| formula | space group | system | lab value | method | volume [A^3/atom] |
|---|---|---|---|---|---|
| barium ruthenium phosphide BaRu₂P₂ | I4/mmm, tetragonal | - | - | r2SCAN | 19.9 |
| CoNi | R-3m | - | - | r2SCAN | 10.6 |
| RbCaBi | P4/nmm | - | - | r2SCAN+rVV10 | 42.0 |
| intermetallic La₃Pd₄Pb₄ | Immm, orthorhombic | - | - | HSE06 | 25.4 |
| intermetallic Ti₂MoAl₈Ni | P3m1, trigonal | - | - | PET-OMat-S (machine-learned potential) | 15.2 |
| CoPt4 | I4/mmm | +0.8% biaxial strain in the (001) plane | - | PBEsol | 14.3 |
| painite (CaAl₉ZrO₁₅(BO₃)) | - | - | CaAl9ZrO15(BO3) (P63): volume 9.29 Å³/atom (diffraction) | r2SCAN | 9.3 |
| intermetallic CaLa₂Rh₄Ga₃ | P-4m2, tetragonal | - | - | r2SCAN | 20.0 |
| scandium niobium phosphide Sc₃NbP₄ | Pm-3m, cubic | - | - | r2SCAN | 17.9 |
| cesium actinium tin sulfide CsAcSnS₃ | P2₁/m, monoclinic | - | - | r2SCAN+rVV10 | 35.5 |
| iron gallium oxide Fe₃Ga₅O₁₂ | Pm, monoclinic | - | - | r2SCAN | 10.8 |
| PbGe₃Si | Imm2, orthorhombic | - | - | PBEsol | 25.3 |
| cobalt nickel antimonide CoNi₂Sb₆ | P-31m, trigonal | - | - | r2SCAN | 20.8 |
| LuAu2 | I4/mmm | - | - | r2SCAN | 19.8 |
| CaPdIn6 | P4/mmm | - | - | r2SCAN | 25.3 |
| Cs₃Rb₆Tl₃Re₁₂Te₂₉Se | R3, rhombohedral | - | - | r2SCAN+rVV10 | 36.0 |